Calculated properties

Q: What does HSE12+SOC give for Cu3Au-type VIr3 (at 9 GPa) (remark: without LO-TO splitting)?
A: The highest zone-center phonon is 209 cm⁻¹.

Q: What does r2SCAN+rVV10 give for Tl2AlCr2Te6 (space group C2/m, No. 12)?
A: The electrons per atom (filled shells, Tl 6s) is 1.8, the band centre from the Fermi level (filled shells, Tl 6s) is -5.12 eV, the electrons per atom (filled shells, Tl 6p) is 1.2, the electrons per atom (filled shells, Al 3p) is 1.9, the electrons per atom (filled shells, Cr 3d) is 4.8 and the band centre from the Fermi level (filled shells, Cr 3d) is -1.97 eV.

Q: What does PET-OMat-S (machine-learned potential) give for MoPb2 (space group I4/mcm)?
A: The shear modulus (Hill average) is 44.82 GPa, the Young's modulus (Hill average) is 115.5 GPa, the elastic constant C11 is 151.6 GPa, the elastic constant C12 is 46.05 GPa, the elastic constant C13 is 65.38 GPa and the elastic constant C33 is 170.3 GPa.

Task: estimate the r2SCAN+SOC result for Fe6Zn2Ga (space group C2/m, No. 12).
Answer: spin magnetisation 1.58 T

Task: estimate the DFT (PBEsol) result for wurtzite zinc telluride (space group P6_3mc, No. 186) (+2% uniaxial strain along [11-20]).
Answer: theoretical smallest direct gap 1.231 eV
In the lab, ZnTe (P63mc) shows a band gap of 2.3 eV (nanostructure, micro-photoluminescence of single nanowires at room temperature).

Q: What does r2SCAN meta-GGA give for Eu2Mn5Al12 (space group R-3m)?
A: The shear modulus is 61 GPa and the Young's modulus is 147 GPa.

Task: estimate the r2SCAN meta-GGA result for BaGeB2Se6 (space group P1, No. 1) (at 600 K).
Answer: median free path (heat carriers) 16 nm, median speed (heat carriers) 2.0 km/s and median lifetime (heat carriers) 6.9 ps

Q: What does LDA+SOC give for Al5P3BiSb (space group R3m, No. 160)?
A: The density of states within about 0.2 eV of the Fermi level is 0.084 states/eV per atom.

Task: estimate the r2SCAN meta-GGA result for BaAgZn2 (space group Cmcm, No. 63).
Answer: interband ε2 (3 eV) 9.7 and interband ε2 (5 eV) 2.3

Q: What does r2SCAN meta-GGA give for Zr3IrPt2Zn3 (space group P-62m, No. 189)?
A: The shear modulus is 33.5 GPa, the Young's modulus is 93.0 GPa, the Poisson ratio is 0.39, the density is 11.3 g/cm³, the hydrostatic bulk modulus is 113 GPa and the universal anisotropy index is 9.2.

Task: estimate the r2SCAN+rVV10 with HSE06 band edges result for P63/mmc ZrNi3(10-11) on I4/mmm Ca4Sb2O(001) (remark: this method failed a lab check: a barrier's change between two metals on one substrate).
Answer: electron barrier 0.395 eV and hole barrier 0.969 eV

Q: What does r2SCAN meta-GGA give for CdAl2SeS3 (space group P1)?
A: The energy above hull is 3 meV/atom, the cohesive energy is 3.92 eV/atom and the density is 3.44 g/cm³.

Q: What does HSE06 hybrid DFT give for Ho2NiB4O10 (space group P2_1/c, No. 14)?
A: The electronic permittivity is 3.42, the refractive index is 1.85, the birefringence is 0.043, the reflectance below the gap is 0.089 and the electronic polarisability is 16.1 Å³ per formula unit.

Task: estimate the r2SCAN+U result for normal spinel manganese gallate.
Answer: mean linear thermal expansion (1000 K) 8.7 ppm/K and mean linear thermal expansion (1300 K) 8.8 ppm/K

Task: estimate the r2SCAN meta-GGA result for RaCu2S2 (space group I4/mmm, No. 139).
Answer: electron effective mass 0.38 electron masses

Task: estimate the r2SCAN meta-GGA result for HfZrAu2Ga2 (space group P-6m2, No. 187).
Answer: interband ε2 (3 eV) 15 and interband ε2 (5 eV) 9.1

Task: estimate the r2SCAN+rVV10 shifted to the HSE06 gap result for AgSeCl5 (space group C2/c, No. 15).
Answer: theoretical onset above band gap 0.17 eV, onset of direct absorption at 10 per μm 2.86 eV, direct absorption at 589 nm 0.00 per μm and efficiency of an ideal solar cell 0.5 μm thick by direct absorption 7.4 %

Q: What does SevenNet-0 (machine-learned potential) give for P substituting for O (4-fold site) in TiTa3O6 (space group R-3) (1 in 24)?
A: The substitution energy is 4.83 eV.

Q: What does r2SCAN+rVV10 give for Co substituting for Mn in Ca2MnSbO6 (space group P21/m) (1 in 4) (remark: not the ground state; doubtful: the moment doesn't fit the electron count, so bands are partly filled on this k-mesh)?
A: The theoretical gap between filled and empty levels is 0.000 eV.

Task: estimate the r2SCAN meta-GGA result for the (110) face of skutterudite iridium triphosphide (space group Im-3, No. 204) (P-terminated, with 2 P beneath).
Answer: work function 5.04 eV

Task: estimate the HSE06+D3(BJ) result for a neutral Ga-on-In antisite (next to 1 Ga and 3 Se) in InGa2AlSe4 (space group P3m1) (48-atom cell, from the pure elements) (remark: doubtful: it includes the strain energy of another functional's geometry).
Answer: formation energy -0.25 eV

Q: What does r2SCAN+rVV10 give for C11H12N4 (space group C2/c, No. 15)?
A: The electron density of states mass is 11 m_e, the effective density of conduction states at 300 K is 9.5e+20 per cm³, the distance to the next conduction band is 0.00 eV, the hole mass is 4.9 m_e, the hole density of states mass is 4.7 m_e and the effective density of valence states at 300 K is 2.6e+20 per cm³.

Q: What does HSE06 hybrid DFT give for a F-on-Se antisite (F_Se) in LaSeF (lanthanum fluoride selenide) (space group P6_3/mmc, No. 194)?
A: The transition level above valence band (+1/0) is 2.61 eV and the transition level below conduction band (+1/0) is 0.02 eV.

Task: estimate the r2SCAN meta-GGA result for Fe8B3C (space group P422).
Answer: density of states within about 0.4 eV of the Fermi level 0.471 states/eV per atom, spin polarisation near the Fermi level -42.10 % and largest spin moment on one atom 2.467 μB